DFT results

Calculations on Cd1 I4 V1 in C2/m with HSE06 hybrid DFT yield a calculated band gap of 2.73 eV.
Calculations on Lu1 Pt1 in Pm-3m with r2SCAN meta-GGA yield a calculated band gap of 0.00 eV.
Calculations on Br5 F1 Rb2 Tc1 in I4mm with HSE06 hybrid DFT yield a calculated band gap of 2.86 eV.
Calculations on As2 S5 Se1 Sn3 in P1 ((010) biaxial strain, ε = -1%) with DFT (PBEsol) yield a calculated band gap of 0.00 eV.
With HSE06 hybrid DFT, we obtain for Cl3 Sr1 Tl1 in Cmcm a calculated band gap of 4.90 eV.
Calculations on Ba12Pd6Au in Im-3 with r2SCAN meta-GGA yield a calculated band gap of 0.00 eV.
Calculations on V2FeCu5 in P-4m2 with PBEsol+DMFT yield a calculated band gap of 0.00 eV.
With HSE06 hybrid DFT, we obtain for Na1 O5 P1 Te1 in P-1 a calculated band gap of 5.09 eV. Experiment gives it a band gap of 3.83 eV (powder, 298 K, UV-vis-NIR diffuse reflectance).
With r²SCAN+rVV10, we obtain for In3SbTe2 in P-3m1 a calculated band gap of 0.00 eV.
Calculations on Fe2 Ge1 H1 Mn1 in P4/mmm with HSE06 hybrid DFT yield a calculated band gap of 0.00 eV.
With r²SCAN+rVV10, we obtain for C13H10CdCl2N6 in P-1 a calculated band gap of 2.88 eV.
Calculations on Cs2CaCl2I2 in I4/mmm (+3% uniaxial strain along [100]) with HSE06 hybrid DFT yield a calculated band gap of 5.33 eV.
With r²SCAN+U, we obtain for Br12 Ce7 Tc1 in R-3 a calculated band gap of 0.00 eV.
Calculations on FePtInO6 in P42nm with HSE06 hybrid DFT yield a calculated band gap of 0.84 eV.
Calculations on Co1 Hf1 Nb1 Si2 in C2/m with HSE06 hybrid DFT yield a calculated band gap of 0.00 eV.
Calculations on RbNaMoO4 in P21/m with HSE06 hybrid DFT yield a calculated band gap of 6.03 eV.
Calculations on Cd1 Cl6 Rb1 Sm1 in P-31c with HSE06 hybrid DFT (remark: 4f levels left out) yield a calculated band gap of 5.68 eV.
With r2SCAN meta-GGA, we obtain for Mn2 Ni1 Pt6 in Fmmm a calculated band gap of 0.00 eV.
Calculations on Cu1 Ir1 Ni4 in C2/m with HSE06 hybrid DFT yield a calculated band gap of 0.00 eV.
With HSE06 hybrid DFT, we obtain for Bi1 Cs3 Sb1 Y1 in Pccm a calculated band gap of 1.03 eV.
Calculations on F2 O1 Tl4 in I-42m with HSE06 hybrid DFT yield a calculated band gap of 1.56 eV.
Calculations on kesterite-type CZTSe (3 GPa) with DFT-LDA yield a calculated band gap of 0.00 eV. Experiment gives Cu2ZnSnSe4 (I-4) at ambient pressure a band gap of 1.05 eV (single crystal, electrolyte electroreflectance).
With BEEF-vdW, we obtain for Nb1 Se4 W1 in P2/m a calculated band gap of 0.00 eV.
Calculations on scheelite lutetium orthophosphate with HSE06 hybrid DFT yield a calculated band gap of 7.86 eV. As measured, LuPO4 (I41/amd) has an optical gap of 8.6 eV (host exciton creation energy).
Calculations on Nb1 Rh4 Zr5 in P4/mmm with r2SCAN meta-GGA yield a calculated band gap of 0.00 eV.
Calculations on stannite Cu2ZnSiTe4 in I-42m with DD-RSH-CAM with spin-orbit coupling yield a calculated band gap of 1.08 eV. Measurements on Cu2ZnSiTe4 (I-42m) find a band gap of 1.47 eV (tetragonal).
Calculations on Br5 Cl1 Cs2 Si1 in I4mm with DFT-LDA yield a calculated band gap of 1.44 eV.
With HSEsol, we obtain for Sn6Al2PN in C2/m a calculated band gap of 0.00 eV.
With HSE06 hybrid DFT, we obtain for CdTh5Se4 in I4/m a calculated band gap of 0.00 eV.
With HSE06 hybrid DFT, we obtain for Al2 In1 N3 in Cmc2_1 a calculated band gap of 3.51 eV.
Calculations on In1 Mo1 O4 in C2/c with r²SCAN+U yield a calculated band gap of 1.47 eV.
With HSE06 hybrid DFT, we obtain for Cd3 S2 Te1 in P6_3mc a calculated band gap of 0.84 eV.